First-principles data

Compound & Space group & Case & Functional & Remark & Result & experiment \\
\hline
ordered PbZr$_{0.5}$Ti$_{0.5}$O$_3$ & P4mm & - & DFT (r2SCAN) & - & D$_{calc}$ 7.88 g/cm³ & - \\
gadolinium hexaboride & Pm$\bar{3}$m & - & DFT (r2SCAN) & - & bulk modulus K 179 GPa & bulk modulus 190 GPa (single crystal, 298 K, X-ray compression) \\
Dy$_2$O$_2$(CN$_2$) & P$\bar{3}$m1 & T = 600 K & DFT (r2SCAN) & - & median mean free path of heat-carrying phonons 12 nm; median group velocity of heat-carrying phonons 2.6 km/s; median heat-carrier lifetime 4.4 ps & - \\
Ba$_3$InAl$_2$O$_8$ & C2/m & - & r2SCAN shifted to the HSE06 gap & - & zero-frequency electronic refractive index 1.91; ε$_∞$ 3.67; n at 589 nm 2.07; birefringence in the long-wavelength limit 0.266; optical birefringence at 589 nm 0.573; photon energy at which the direct absorption coefficient reaches 1 μm⁻¹ 2.44 eV & - \\
β-strontium orthosilicate & P2$_1$/c & (10$\bar{1}$)-oriented surface, terminated by 2 O, with O beneath, from the bulk band edges & hybrid DFT (HSE06) & - & surface electron affinity (EA) 0.08 eV & - \\
Ba$_2$MgPt & R3m & - & r2SCAN+rVV10 & - & calculated band gap with SOC 0.00 eV & - \\
Ba2CuO2F2 & I4/mmm & +1.8% shear strain between [110] and [001] & SevenNet-l3i5 (machine-learned potential) & - & energy difference ΔE with respect to the unstrained lattice 0.424 meV/atom; shear stress τ 0.457 GPa & - \\
FeTe$_5$ & Cmmm & - & DFT (PBEsol) & - & DOS within ~0.2 eV of E$_F$ 0.844 states/eV per atom; spin polarization near the Fermi level -35.38 %; maximum site-projected spin moment 1.773 μB; orbital contribution to the magnetic moment of the most magnetic element 0.159 μB & - \\
KFeH$_4$P$_4$O$_{14}$ & P$\bar{1}$ & - & r2SCAN+U+rVV10 & - & number of 3p electrons per potassium atom in filled states 6.0; barycentre of the filled part of the K 3p band referenced to the valence band edge E$_v$ -10.58 eV; number of 3d electrons per iron atom in filled states 5.6; barycentre of the filled part of the Fe 3d band referenced to the valence band edge E$_v$ -5.43 eV; number of 1s electrons per hydrogen atom in filled states 0.4; barycentre of the filled part of the H 1s band referenced to the valence band edge E$_v$ -7.57 eV & - \\
Hg$_2$BeTe$_3$ & Cmc2$_1$ & - & DFT (r2SCAN) & - & bulk modulus K 45 GPa & - \\
La$_4$Ir$_2$Pd & C2/m & - & DFT (r2SCAN) & - & number of 4d electrons per palladium atom in filled states 9.3; barycentre of the filled part of the Pd 4d band referenced to the Fermi energy -3.37 eV & - \\
Sr$_2$MgZn$_6$ & P$\bar{3}$m1 & - & DFT (r2SCAN) & - & width of the hyperbolic region 0.00 eV; mean interband ε″ (800–2500 nm) 54 & - \\
Ba0.5Ca0.5WO4 & C2/c & random alloy & hybrid DFT (HSE06) & - & calculated band gap with SOC 5.97 eV; calculated band gap bowing parameter 0.09 eV & - \\
magnesium germanium arsenide & I$\bar{4}$2d & As on the Ge site (As$_{Ge}$) & hybrid DFT (HSE06) & - & ε(1+/0) − E$_v$ 1.14 eV; E$_c$ − ε(1+/0) 0.39 eV; ε(0/1-) − E$_v$ 1.48 eV; E$_c$ − ε(0/1-) 0.05 eV & - \\
ScSeS & P2$_1$ & - & DFT (r2SCAN) & - & daylight transmittance of a 10 nm film 65 %; width of the hyperbolic region 1.44 eV; mean interband ε″ (800–2500 nm) 0.10 & - \\
ScIn2 & Pnma & - & DFT (r2SCAN) & - & average Bader volume of Sc 13.5 Å³; average Bader volume of In 27.7 Å³ & - \\
platinum digermanide & Fm$\bar{3}$m & - & DFT (r2SCAN) & - & formation energy -0.28 eV atom⁻¹ & - \\
MgGa$_2$Te$_2$Se$_2$ & P1 & - & r2SCAN+rVV10 and r2SCAN & signs depend on the cell's orientation & piezoelectric strain constant d21 -0.9 pC/N; piezoelectric strain constant d22 1.6 pC/N; piezoelectric strain constant d23 -0.4 pC/N; piezoelectric strain constant d24 -0.2 pC/N; piezoelectric strain constant d25 -3.1 pC/N; piezoelectric strain constant d26 0.7 pC/N & - \\
C$_2$H$_6$N$_8$O$_3$Pb & P2$_1$/c & - & r2SCAN+rVV10 & - & hydrostatic pressure coefficient of the energy gap -103 meV/GPa; calculated V(dE_g/dV) 2.67 eV; calculated a$_V$ (lowest direct gap) 2.88 eV; bulk modulus (K) 25.8 GPa & - \\
InB$_3$NP$_3$ & Pm & 6 GPa & DFT (PBEsol) & - & calculated bandgap 0.00 eV & - \\
Pb7SnTe8 & Fm-3m & neutral Te vacancy, Te-rich & r2SCAN+rVV10 & - & formation enthalpy 2.34 eV & - \\
Cu2HgPbS4 & I-42m & - & r2SCAN+SOC & - & DOS within ~0.2 eV of E$_F$ 0.229 states/eV per atom & - \\
Zr2TeS3 & C2/m & at 600 K & r2SCAN+rVV10 & - & median phonon group velocity (heat-carrying modes, minimum-κ direction) 1.3 km/s; median heat-carrier lifetime in the least thermally conductive direction 21 ps & - \\
NdZnAsO & P4/nmm & - & DFT (r2SCAN) & 4f levels left out & calculated bandgap 1.20 eV & optical gap 1.9 eV (roughly, at an unstated temperature, by optical measurement) \\